First-principles data

Formula, Symmetry, System, Method, Result, measured
alpha-Ca, -, "biaxially strained by +2% in the (111) plane, cell otherwise fixed", AM05, mean density of states in a window of roughly ±0.2 eV centred on EF 1.310 states/eV per atom; average electron speed at the Fermi level 3.854 10⁵ m/s; direction-averaged Drude plasma frequency 4.138 eV; c-axis unscreened plasma energy 4.076 eV; mean ρ0 × λ over crystal directions 12.70 10⁻¹⁶ Ω m²; resistivity–mean free path product in the basal plane 12.82 10⁻¹⁶ Ω m², -
rhombohedral Ni₃Y₂S₂, R-3m, in the Ni₃In₂S₂ lattice, DFT-PBE, mean density of states in a window of roughly ±0.2 eV centred on EF 0.433 states/eV per atom, -
trigonal NiCu₂Al(11-20), P3m1, film thickness 4.0 Å, DFT-PBE, mean density of states in a window of roughly ±0.2 eV centred on EF 0.851 states/eV per atom, -
beta-tin Si, I41/amd, -, DFT (LDA), mean density of states in a window of roughly ±0.2 eV centred on EF 0.352 states/eV per atom; average electron speed at the Fermi level 12.68 10⁵ m/s; E − E_lonsdaleite 204.3 meV/atom, -
2H-TaS₂, -, "2D form, 1-layer", DFT (LDA), mean density of states in a window of roughly ±0.2 eV centred on EF 0.754 states/eV per atom, -
TiNbN2, P-3m1, -, AM05, mean density of states in a window of roughly ±0.2 eV centred on EF 0.371 states/eV per atom, -
cubic FeIrMn₂, Fm-3m, [001] axis strained uniaxially by +1%, DFT-PBE, "mean density of states in a window of roughly ±0.2 eV centred on EF 0.877 states/eV per atom; average electron speed at the Fermi level 3.200 10⁵ m/s; spin polarization near EF 81.26 %; maximum atom-resolved spin moment 2.666 μ_B; E(ε) − E(0) 0.353 meV/atom; uniaxial stress (+ tensile, − compressive) 0.932 GPa", -
face-centered cubic Au, -, "(001) biaxial strain, ε = +2%", DFT-PBEsol, "mean density of states in a window of roughly ±0.2 eV centred on EF 0.285 states/eV per atom; average electron speed at the Fermi level 13.43 10⁵ m/s; direction-averaged Drude plasma frequency 8.914 eV; bare in-plane plasma frequency ωp,ab 8.921 eV; c-axis unscreened plasma energy 8.899 eV; mean ρ0 × λ over crystal directions 8.379 10⁻¹⁶ Ω m²", "unstrained Au (Fm-3m): plasma energy = 8.6 eV (Drude fit to optical data), plasma energy = 9.1 eV (Drude model parameter), plasma energy = 9 eV (Drude, interband term separate)"
monoclinic Pt₂CoNiSi₄, Pm, -, AM05, mean density of states in a window of roughly ±0.2 eV centred on EF 0.286 states/eV per atom, -
Rb, Fm-3m, -, DFT-PBEsol, mean density of states in a window of roughly ±0.2 eV centred on EF 0.900 states/eV per atom; average electron speed at the Fermi level 7.181 10⁵ m/s; direction-averaged Drude plasma frequency 3.792 eV; mean ρ0 × λ over crystal directions 24.90 10⁻¹⁶ Ω m²; E − E_bcc -3.66 meV/atom, "Rb (Im-3m): plasma energy = 3.65 eV (from optical plasma edge, core polarisation neglected)"
AgAl, P2/m, -, DFT (LDA), mean density of states in a window of roughly ±0.2 eV centred on EF 0.333 states/eV per atom, -
face-centered cubic Ti, -, "(111) biaxial strain, ε = +1.6%", DFT-PBE, "mean density of states in a window of roughly ±0.2 eV centred on EF 1.763 states/eV per atom; average electron speed at the Fermi level 3.278 10⁵ m/s; direction-averaged Drude plasma frequency 5.589 eV; bare in-plane plasma frequency ωp,ab 5.625 eV; c-axis unscreened plasma energy 5.516 eV; mean ρ0 × λ over crystal directions 5.716 10⁻¹⁶ Ω m²", unstrained Ti (P63/mmc): plasma energy = 2.52 eV (Drude fit by eye to infrared optical constants)